| compound | symmetry | case | experiment | method | result |
|---|---|---|---|---|---|
| Pd₅Ag₂ZnSn₂ | I4/m, #87 | - | - | r2SCAN | computed band gap 0.00 eV |
| SnBiSbTe₄ | R3m, #160 | atomically thin sheet, 1 monolayer | - | LDA | cleavage energy 0.30 J/m2 |
| CaHgBi | F-43m, #216 | - | - | PBEsol | volume 30.3 Å³/atom |
| hcp Y | P63/mmc | at 3 GPa | Y (P63/mmc) at ambient pressure: resistivity 72.5 μΩ cm (in the basal plane, 295 K, handbook value); Y (hexagonal, P63/mmc) at ambient pressure: resistivity 35 μΩ cm (along c); Y (α, P63/mmc) at ambient pressure: electron–phonon coupling constant 0.3 | r2SCAN | resistivity from phonons at 300 K (in the basal plane) 94.45 μΩ cm; resistivity from phonons at 300 K (along c) 38.67 μΩ cm; electron-phonon coupling constant λ 0.864; electrons' mean free path at 300 K 1.782 nm |
| LiBaAs | P-6m2, #187 | at 0.5 GPa | - | PBEsol | electron effective mass 0.12 m_e |
| Ni₂GaAlSi | P3m1, #156 | - | - | r2SCAN | volume 12.9 Å³/atom |
| RbAgS | P6₃/mmc, #194 | - | - | r2SCAN+rVV10 | formation energy -0.78 eV/atom |
| InVF6 | Imma | - | - | PET-OMat, quasi-harmonic to first order (on a structure that the potential relaxed and DFT didn't) | mean linear thermal expansion at 300 K by a learned potential 0.2 10⁻⁶/K; mean linear thermal expansion from 300 to 1000 K by a learned potential 1.8 10⁻⁶/K; mean Grüneisen parameter at 300 K by a learned potential 0.02; thermal expansion along a at 300 K by a learned potential -1.5 10⁻⁶/K; thermal expansion along b at 300 K by a learned potential 0.8 10⁻⁶/K; thermal expansion along c at 300 K by a learned potential 1.4 10⁻⁶/K |